Simulation summary

Compound & Symmetry & Method & Remark & Result & experiment \\
\hline
Zr2Ni2Sb & #127 & PBEsol+DMFT & - & electronic specific-heat coefficient γ 6.345 mJ/(mol K²) & - \\
La2ScAl & P21/m & DFT (r2SCAN) & - & hull distance 44 meV per atom; E_coh per atom 4.10 eV atom⁻¹; Fermi-level density of states 1.11 per eV per atom; Sommerfeld constant without mass enhancement 10.40 mJ/(mol K²); mass density 5.10 g cm⁻³ & - \\
CaFeRhGe2 & I-4m2 & DFT (r2SCAN) & - & hull distance 53 meV per atom; E_coh per atom 4.55 eV atom⁻¹; Fermi-level density of states 0.37 per eV per atom; Sommerfeld constant without mass enhancement 4.30 mJ/(mol K²); mass density 6.53 g cm⁻³ & - \\
NbRhIr2 & #123 & PET-OMAD-S (machine-learned potential) & - & softest optical mode frequency at q = 0 (negative if unstable) 133.3 cm⁻¹; coefficient of linear expansion at 300 K averaged over the three principal axes 6.345 ppm/°C; heat-capacity-weighted average of the mode Grüneisen parameters at 300 K 1.937; isobaric heat capacity C_p at T = 300 K 95.96 J/(mol K); entropy S at T = 298.15 K 132.60 J/(mol K) & - \\
Ba3Ti2MoO9 & #12 & r²SCAN+U & - & molar heat capacity at constant volume at 50 K 50 J/(mol K); molar heat capacity at constant volume at 100 K 136 J/(mol K); molar heat capacity at constant volume at 200 K 252 J/(mol K); molar heat capacity at constant volume at 298 K 304 J/(mol K); molar heat capacity at constant volume at 600 K 354 J/(mol K); molar heat capacity at constant volume at 1000 K 366 J/(mol K) & - \\
La2O2Se & P63/mmc & DFT (r2SCAN) & - & molar heat capacity at constant volume at 50 K 29.5 J/(mol K); molar heat capacity at constant volume at 100 K 66.5 J/(mol K); molar heat capacity at constant volume at 200 K 100.0 J/(mol K); molar heat capacity at constant volume at 298 K 112.0 J/(mol K); molar heat capacity at constant volume at 600 K 121.0 J/(mol K); molar heat capacity at constant volume at 1000 K 123.5 J/(mol K) & - \\
CaMn4S8 & #166 & DFT (r2SCAN) & - & hull distance 43 meV per atom; E_coh per atom 4.02 eV atom⁻¹; Fermi-level density of states 0.35 per eV per atom; Sommerfeld constant without mass enhancement 10.8 mJ/(mol K²); mass density 3.09 g cm⁻³ & - \\
melt-quenched amorphous Ta0.73Ti0.17Si0.1O2.37 & - & r²SCAN+rVV10 & a learned potential made the glass & vibrational entropy at 300 K 2.31 k_B per atom; E_ZPE 75.4 meV per atom & - \\
ZrTaAl & #74 & DFT (r2SCAN) & - & hull distance 80 meV per atom; E_coh per atom 6.04 eV atom⁻¹; Fermi-level density of states 0.93 per eV per atom; Sommerfeld constant without mass enhancement 6.60 mJ/(mol K²); mass density 8.63 g cm⁻³; formation enthalpy with spin-orbit coupling -0.298 eV atom⁻¹ & - \\
FeCo2Sn4 & I4/mmm & PBEsol+DMFT & - & electronic specific-heat coefficient γ 38.633 mJ/(mol K²) & - \\
Cu3Au-type Ni3Sn & - & PBEsol+DMFT & - & electronic specific-heat coefficient γ 9.144 mJ/(mol K²) & Ni3Sn (P63/mmc): Sommerfeld coefficient 9 mJ/(mol K²) (from the heat capacity, on a polycrystal) \\
LaHf2CoIr & Cmcm & PBEsol+DMFT & - & electronic specific-heat coefficient γ 11.385 mJ/(mol K²) & - \\
MgRu2P2 & I4/mmm & DFT (r2SCAN) & - & hull distance 0.0 meV per atom; E_coh per atom 4.94 eV atom⁻¹; Fermi-level density of states 0.38 per eV per atom; Sommerfeld constant without mass enhancement 4.55 mJ/(mol K²); mass density 6.48 g cm⁻³ & - \\
Mn2Pd4GaSb & #166 & DFT (r2SCAN) & - & hull distance 44 meV per atom; E_coh per atom 4.04 eV atom⁻¹; Fermi-level density of states 0.38 per eV per atom; Sommerfeld constant without mass enhancement 7.20 mJ/(mol K²); mass density 9.63 g cm⁻³; formation enthalpy with spin-orbit coupling -0.508 eV atom⁻¹ & - \\
K3SbO3 & #198 & DFT (r2SCAN) & - & molar heat capacity at constant volume at 50 K 51.8 J/(mol K); molar heat capacity at constant volume at 100 K 100.8 J/(mol K); molar heat capacity at constant volume at 200 K 137.9 J/(mol K); molar heat capacity at constant volume at 298 K 153.3 J/(mol K); molar heat capacity at constant volume at 600 K 168.0 J/(mol K); molar heat capacity at constant volume at 1000 K 172.2 J/(mol K) & - \\
filled skutterudite CeFe4As12 & - & DFT (r2SCAN) & - & hull distance 0.0 meV per atom; E_coh per atom 3.69 eV atom⁻¹; Fermi-level density of states 0.07 per eV per atom; Sommerfeld constant without mass enhancement 2.9 mJ/(mol K²); mass density 7.42 g cm⁻³ & - \\
CrAl2 & #191 & PBEsol+DMFT & - & electronic specific-heat coefficient γ 9.969 mJ/(mol K²) & - \\
CeNpN3 & #62 & DFT (r2SCAN) & - & hull distance 7 meV per atom; E_coh per atom 6.08 eV atom⁻¹; Fermi-level density of states 0.46 per eV per atom; Sommerfeld constant without mass enhancement 5.40 mJ/(mol K²); mass density 9.56 g cm⁻³; formation enthalpy with spin-orbit coupling -1.586 eV atom⁻¹ & - \\
LaV2Si2C & #123 & DFT (r2SCAN) & - & hull distance 41 meV per atom; E_coh per atom 5.71 eV atom⁻¹; Fermi-level density of states 0.41 per eV per atom; Sommerfeld constant without mass enhancement 5.76 mJ/(mol K²); mass density 5.48 g cm⁻³ & - \\
Na5AgGe2S7 & #15 & DFT (r2SCAN) & - & phonon contribution to the entropy (T = 50 K) 69 J/(mol K); phonon contribution to the entropy (T = 100 K) 189 J/(mol K); phonon contribution to the entropy (T = 200 K) 381 J/(mol K); phonon contribution to the entropy (T = 298 K) 513 J/(mol K); phonon contribution to the entropy (T = 600 K) 764 J/(mol K); phonon contribution to the entropy (T = 1000 K) 951 J/(mol K) & - \\
LaCu2GeP & #129 & DFT (r2SCAN) & - & hull distance 0.0 meV per atom; E_coh per atom 4.54 eV atom⁻¹; Fermi-level density of states 0.10 per eV per atom; Sommerfeld constant without mass enhancement 1.20 mJ/(mol K²); mass density 7.13 g cm⁻³ & - \\
Nb5Si3 & #140 & DFT (r2SCAN) & - & molar heat capacity at constant volume at 50 K 23.2 J/(mol K); molar heat capacity at constant volume at 100 K 84.8 J/(mol K); molar heat capacity at constant volume at 200 K 150.4 J/(mol K); molar heat capacity at constant volume at 298 K 174.4 J/(mol K); molar heat capacity at constant volume at 600 K 192.8 J/(mol K); molar heat capacity at constant volume at 1000 K 196.8 J/(mol K) & heat capacity 181.4 J/(mol K) (298.15 K) \\
Pt2FeAl & #123 & DFT (r2SCAN) & - & hull distance 25 meV per atom; E_coh per atom 5.61 eV atom⁻¹; Fermi-level density of states 0.34 per eV per atom; Sommerfeld constant without mass enhancement 3.24 mJ/(mol K²); mass density 13.94 g cm⁻³; formation enthalpy with spin-orbit coupling -0.677 eV atom⁻¹ & - \\
Sc3In2YN6 & #10 & DFT (PBEsol) & - & softest optical mode frequency at q = 0 (negative if unstable) 116.9 cm⁻¹; coefficient of linear expansion at 300 K averaged over the three principal axes 9.848 ppm/°C; heat-capacity-weighted average of the mode Grüneisen parameters at 300 K 2.050; isobaric heat capacity C_p at T = 300 K 247.0 J/(mol K); entropy S at T = 298.15 K 247.0 J/(mol K) & - \\